Computed values

r²SCAN predicts that CaGa4Ni4 (P42/nmc) has a states at the Fermi level per eV per atom of its element (Ca 3d) of 0.35, a states at the Fermi level per eV per atom of its element (Ni 3d) of 0.74, a states at the Fermi level per eV per atom of its element (Ga 4s) of 0.074 and a states at the Fermi level per eV per atom of its element (Ga 4p) of 0.38.
r²SCAN gives MoRhTi3 (0 0 1) (I4mm) a surface energy of 2.0 J/m2.
r²SCAN+SOC predicts that the Zn_Al defect (6-fold site) in Al3Cu2 (P-3m1) (sublattice concentration 1/18) has a density of states within about 0.4 eV of the Fermi level of 0.231 states/eV per atom.
MACE-MPA-0 (machine-learned potential) predicts that Mg2PbGeAs4 (I-4) has a volume of 28 Å³/atom.
Boltzmann equation in PET-MAD, on a structure that the potential relaxed and DFT didn't predicts that Ag2MgSe4Sn (I-4) (temperature: 300) has a mean lattice thermal conductivity at 300 K by the Boltzmann equation in a learned potential of 0.53 W/(m K), a lattice thermal conductivity in its best direction at 300 K by the Boltzmann equation in a learned potential of 0.56 W/(m K), a lattice thermal conductivity in its worst direction at 300 K by the Boltzmann equation in a learned potential of 0.46 W/(m K), a ratio of the best direction's lattice thermal conductivity to the worst's at 300 K by the Boltzmann equation in a learned potential of 1.22, a mean lattice thermal conductivity with one isotope of each element at 300 K by the Boltzmann equation in a learned potential of 0.54 W/(m K) and a mean width of the phonons, as a share of their frequency, at 300 K by the Boltzmann equation in a learned potential of 7.42 %.
Measurements on SrCuO2 (Cmcm) find an optical gap of 1.42 eV (roughly, for light polarised along the Cu–O chains, at 300 K, by optical absorption and photoreflectance, on a single crystal). WC gives SrCuO2 (Cmcm) (-3% biaxial strain in the (010) plane, other dimensions held) (remark: doubtful: a missing or small moment may come from starting with too little spin, or none) a calculated band gap of 0.0 eV.
HSE gives C10H16Cl5Cu3N4Se2 (C2/c) a calculated least direct gap of 1.71 eV and a calculated band gap with spin-orbit coupling of 1.65 eV.
HSE gives AlFe2GaRh2Ti2 (P-4m2) a formation energy of -0.7 eV/atom.
r²SCAN gives YSi2TaO8 (I-4) a lowest optical phonon at the zone centre (negative if imaginary) of 170.9 cm⁻¹, a mean lattice thermal conductivity at 300 K of 10.28 W/(m K), a lattice thermal conductivity across the c axis at 300 K of 11.98 W/(m K), a lattice thermal conductivity along the c axis at 300 K of 6.895 W/(m K) and a mean lattice thermal conductivity at 300 K with a single isotope of each element of 10.29 W/(m K).
HSE06 + spin-orbit coupling gives holes in HgCdS2 (Pna21) a Seebeck coefficient at 300 K (doping 1e+18 per cm³) of 554 μV/K, a Seebeck coefficient at 300 K (doping 1e+19 per cm³) of 358 μV/K, a Seebeck coefficient at 300 K (doping 1e+20 per cm³) of 177 μV/K and a Seebeck coefficient at 300 K (doping 1e+21 per cm³) of 58 μV/K.
r²SCAN predicts that LaMg4Sn2 (P42/mnm) has a mean Bader charge (La) of 1.41 e and a mean Bader charge (Sn) of -2.89 e.
r²SCAN+U predicts that BaFe2O8P2 (P1) (for T = 300 K) has a median speed (heat carriers along the best direction) of 2.1 km/s and a median lifetime (heat carriers along the best direction) of 4.6 ps.